First-principles data

r2SCAN+U predicts that MoSn2KF8 (P-1, #2) has a magnetization of 0.18 T.

r2SCAN with spin–orbit coupling predicts that mobile holes (h⁺) in zinc gallium selenide (P-42m, #111) has a thermoelectric power at 900 K and a carrier density of 1e+18 cm⁻³ of 749 μV K⁻¹, a thermoelectric power at 900 K and a carrier density of 1e+19 cm⁻³ of 551 μV K⁻¹, a thermoelectric power at 900 K and a carrier density of 1e+20 cm⁻³ of 355 μV K⁻¹ and a thermoelectric power at 900 K and a carrier density of 1e+21 cm⁻³ of 177 μV K⁻¹.

r2SCAN predicts that Er5Si3 deposited on Ge (111) has a specific interfacial energy of -0.55 J m⁻².

r2SCAN predicts that the (100) surface of MgHf3 (Pm-3m) has a surface energy of 1.77 J m⁻².

r2SCAN+U gives VNiO3 (P-1, #2) a heat capacity per unit mass at constant volume and 298 K of 0.591 J/g·K.

r2SCAN gives KAlSe2O8 (P-3, #147) a C15 of 1.5 GPa.

r2SCAN predicts that bismuth magnesium titanate (R3, #146) has a wavenumber of the highest-lying longitudinal polar phonon of 711 1/cm.

r2SCAN+rVV10 gives BiAgSe3 (Cmcm, #63) a ΔHf of -0.17 eV/atom.

r2SCAN+rVV10 predicts that the (021) Ce3LiS6 surface (Cmc21, #36) has a surface energy of 0.65 J m⁻².

r2SCAN+rVV10 predicts that GeS (100) (Pnma) with an AgInO2 (01-12) (R-3m) overlayer has a work of separation (WoS) of 0.56 J m⁻², a shortest nearest-neighbor distance across the interface of 2.10 angstrom and an interface dipole barrier of -0.10 eV.

HSE06 gives K2PdAs2 (Cmcm) a V/N of 28.7 Å^3/atom.

r2SCAN gives N vacancy in amorphous AlN (mean over sites, Fermi level at the valence band's top, against N2 molecules) (remark: the same calculation in HSE06 failed its lab check in oxides; a learned potential made the glass) an E_f (q = +3) of 0.99 eV, an E_f (q = +2) of 1.56 eV, an E_f (q = +1) of 2.06 eV, an E_f (q = 0) of 4.30 eV and an E_f (q = -1) of 6.47 eV.

r2SCAN gives Fe2Sr3B4C4AsP (Pcca, #54) a mass per unit volume of 4.51 g cm⁻³, an energy relative to competing phases of 67 meV atom⁻¹, a cohesive energy (E_coh) of 5.58 eV/atom and a DOS(EF) of 0.05 per eV per atom.

r2SCAN gives FeGeOSe (Pca21, #29) a mean Fe Bader volume of 12.9 Å^3, a mean Ge Bader volume of 20.4 Å^3, a mean O Bader volume of 14.4 Å^3 and a mean Se Bader volume of 28.8 Å^3.

r2SCAN predicts that AuCs3Ge4 (Pmmn, #59) has a C44 of 6.1 GPa, a C55 of 7.3 GPa and a C66 of 6.5 GPa.

r2SCAN gives Re2Ta2Ba3K2O13 (Cmcm, #63) a V/N of 13.8 Å^3/atom.

r2SCAN predicts that SnGa4Zn (C2/m, #12) has a R(450 nm) of 83 %, a R(550 nm) of 82 %, a R(633 nm) of 82 % and a R(650 nm) of 82 %.

r2SCAN+U gives URb2CsF6 (R3, #146) an electron effective mass m* of 0.58 m₀.

r2SCAN predicts that GaIn5N6 (C222, #21) has a mass per unit volume of 6.796 g cm⁻³, an average nearest-neighbor distance of 2.081 angstrom, a lattice constant a of 4.915 angstrom, a cell length b of 14.72 angstrom, a c-axis lattice parameter of 4.915 angstrom and an average distance from the N site to its 4 nearest neighbors of 2.129 angstrom.

HSE06 gives IrScCa2O6 (C2/m, #12) a computed band gap of 0.65 eV.

r2SCAN+U gives CaLaFeMoO6 (Pc) an elastic shear modulus of 76.4 GPa, an elastic modulus of 201 GPa, a ν of 0.31, a mass per unit volume of 5.82 g cm⁻³, a bulk modulus of 179 GPa and an AU of 0.14.

r2SCAN+rVV10 gives a small hole polaron in alpha-Bi2O5Se (Aem2, #39) a self-trapping energy EST of 0.43 eV, an energy level above the valence band maximum of 1.20 eV, an energy cost of the lattice distortion of 0.77 eV and a hopping energy barrier E_hop of 0.13 eV.

r2SCAN predicts that Al3La2 (Cmce, #64) (remark: metallic, and in good metals electrons carry most of the heat) has a Pugh's ductility index (B/G) of 1.86, a longitudinal sound velocity vL of 4.64 km s⁻¹, a S-wave velocity VS of 2.60 km s⁻¹, a Debye-averaged speed of sound of 2.89 km s⁻¹, a Debye temperature (ΘD) of 292 K and a κL,min of 0.63 W/m·K.

When RbClO4 (Pnma) is measured, the volume is 16.82 Å³/atom (diffraction). r2SCAN gives rubidium perchlorate (Pnma, #62) a V/N of 16.7 Å^3/atom.

r2SCAN predicts that BaCa2Bi2O7 (I4/mmm) has a visible light transmittance of a 10 nm film of 88 %, a bandwidth of hyperbolic dispersion of 0.54 eV and an absorptive part ε2 of the interband dielectric function averaged from 800 to 2500 nm of 3.1.

r2SCAN gives CaPdP (P-6m2) a real part of the dielectric function at 633 nm of 3.3 and an ε″(633 nm) of 8.9.

r2SCAN+rVV10 with HSE06 band edges gives F-43m BP(110) on I41/a SrAu2O4(112) a VBO (BP − SrAu2O4) of 0.21 eV and a CBO (BP − SrAu2O4) of -0.97 eV.

r2SCAN+rVV10 gives Ag6TeS2 (C2/m, #12) (remark: elastically unstable) a C46 of 4.5 GPa.

PBEsol with the coupling to phonons gives In5Ba (P6/mmm, #191) an electronic heat capacity coefficient γel of 14.63 mJ/(mol K²).

r2SCAN+rVV10 predicts that C10H11F3O2S (P21) has an EFG Vzz (S) of -19.5 ×10²¹ V/m², a quadrupole asymmetry parameter for sulfur of 0.30, a magnitude of the S quadrupole coupling constant of 32.8 MHz and a highest S NQR frequency of 16.7 MHz.

r2SCAN predicts that GaWNb6 (Pm-3, #200) has a bulk modulus of 190 GPa.

r2SCAN+rVV10 gives Ag2TeSe4 (Pbam) a mean Ag Bader volume of 19.3 Å^3, a mean Te Bader volume of 25.8 Å^3 and a mean Se Bader volume of 26.9 Å^3.